First-principles data

Crystal  Symmetry  experiment  Functional  Remark  Result
monoclinic Cu2Br3F  C2/m  -  r2SCAN+rVV10  -  E_above_hull 80 meV atom⁻¹; cohesive energy 2.97 eV atom⁻¹; electronic DOS g(EF) 0.27 per eV per atom; band-structure Sommerfeld coefficient γ_band 3.84 mJ/(mol K²); calculated density 4.86 g/cm^3
orthorhombic MnPd4Au  Cmmm  -  r2SCAN  -  E_above_hull 4 meV atom⁻¹; cohesive energy 4.13 eV atom⁻¹; electronic DOS g(EF) 0.59 per eV per atom; band-structure Sommerfeld coefficient γ_band 8.34 mJ/(mol K²); calculated density 12.26 g/cm^3; formation energy with SOC -0.290 eV atom⁻¹
tetragonal LaCoNiAs2  I-4m2  -  PBEsol+DMFT  -  γel 18.360 mJ/(mol K²)
orthorhombic ScMg2Sn2  Cmcm  -  r2SCAN  -  E_above_hull 119 meV atom⁻¹; cohesive energy 3.11 eV atom⁻¹; electronic DOS g(EF) 0.34 per eV per atom; band-structure Sommerfeld coefficient γ_band 3.95 mJ/(mol K²); calculated density 4.83 g/cm^3; formation energy with SOC -0.315 eV atom⁻¹
orthorhombic Mn2GeS4  Pnma  -  r2SCAN  -  vibrational contribution to the entropy at 50 K 18.9 J/(mol K); vibrational contribution to the entropy at 100 K 65.1 J/(mol K); vibrational contribution to the entropy at 200 K 148.4 J/(mol K); vibrational contribution to the entropy at 298 K 208.6 J/(mol K); vibrational contribution to the entropy at 600 K 324.8 J/(mol K); vibrational contribution to the entropy at 1000 K 412.3 J/(mol K)
hexagonal DyNi4B  P6/mmm  -  r2SCAN  -  E_above_hull 0.0 meV atom⁻¹; electronic DOS g(EF) 0.37 per eV per atom; band-structure Sommerfeld coefficient γ_band 5.22 mJ/(mol K²); calculated density 9.36 g/cm^3
tetragonal hafnium oxide (HfO2)  P42/nmc  HfO2 (P21/c): linear thermal expansion coefficient 5.27 10⁻⁶/K (295 K, compiled room-temperature measurements); HfO2 (phase not stated): linear thermal expansion coefficient 6.5 10⁻⁶/K, heat capacity 59.1 J/(mol K)  PBEsol  -  average linear thermal expansion coefficient at 300 K 10.21 ×10⁻⁶ K⁻¹; CTE perpendicular to c at 300 K 8.667 ×10⁻⁶ K⁻¹; linear expansion coefficient α∥c at 300 K 13.31 ×10⁻⁶ K⁻¹; thermodynamic Grüneisen parameter γth at 300 K 2.114; Cp at 300 K 57.90 J/(mol K)
HfO2–Al2O3–ZrO2–La2O3 glass (68.2 mol% HfO2, 9.1 mol% Al2O3, 18.2 mol% ZrO2, 4.5 mol% La2O3)  -  -  r2SCAN+rVV10  a learned potential made the glass  vibrational entropy (300 K) 2.36 k_B per atom; phonon zero-point energy 69.5 meV atom⁻¹
Au7In3 alloyed with Ag at 21 of 42 Au positions  -  -  r2SCAN  -  volume change relative to the constituent elements -5.57 %; formation enthalpy -0.1490 eV/atom; energy relative to the lowest-energy decomposition products 0.0057 eV/atom
BaMnCoP2  I-4m2  -  PBEsol+DMFT  -  γel 8.695 mJ/(mol K²)
cubic TiCoBi  F-43m  -  r2SCAN  -  CV at 50 K 18.0 J/(mol K); CV at 100 K 43.2 J/(mol K); CV at 200 K 63.9 J/(mol K); CV at 298 K 69.6 J/(mol K); CV at 600 K 73.5 J/(mol K); CV at 1000 K 74.4 J/(mol K)
hexagonal VMoGaC  P-6m2  -  r2SCAN  -  E_above_hull 34 meV atom⁻¹; cohesive energy 5.56 eV atom⁻¹; electronic DOS g(EF) 0.45 per eV per atom; band-structure Sommerfeld coefficient γ_band 4.28 mJ/(mol K²); calculated density 7.59 g/cm^3
tetragonal Co4CuAl5  P4/mmm  -  r2SCAN  -  E_above_hull 5 meV atom⁻¹; cohesive energy 4.55 eV atom⁻¹; electronic DOS g(EF) 0.24 per eV per atom; band-structure Sommerfeld coefficient γ_band 5.7 mJ/(mol K²); calculated density 6.17 g/cm^3
orthorhombic ferric oxide (Fe2O3)  Pna21  Fe2O3 (α, R-3c): standard entropy 87.4 J/(mol K) (298 K)  r2SCAN+U  -  vibrational contribution to the entropy at 50 K 3.5 J/(mol K); vibrational contribution to the entropy at 100 K 18.0 J/(mol K); vibrational contribution to the entropy at 200 K 56.0 J/(mol K); vibrational contribution to the entropy at 298 K 90.0 J/(mol K); vibrational contribution to the entropy at 600 K 164.5 J/(mol K); vibrational contribution to the entropy at 1000 K 225.5 J/(mol K)
orthorhombic Sc5Nb  Cmmm  -  r2SCAN  -  E_above_hull 118 meV atom⁻¹; cohesive energy 4.31 eV atom⁻¹; electronic DOS g(EF) 1.09 per eV per atom; band-structure Sommerfeld coefficient γ_band 15.36 mJ/(mol K²); calculated density 3.78 g/cm^3
RuPt4  R-3m  -  r2SCAN  -  E_above_hull 20 meV atom⁻¹; cohesive energy 5.80 eV atom⁻¹; electronic DOS g(EF) 1.38 per eV per atom; band-structure Sommerfeld coefficient γ_band 16.25 mJ/(mol K²); calculated density 19.6 g/cm^3; formation energy with SOC 0.009 eV atom⁻¹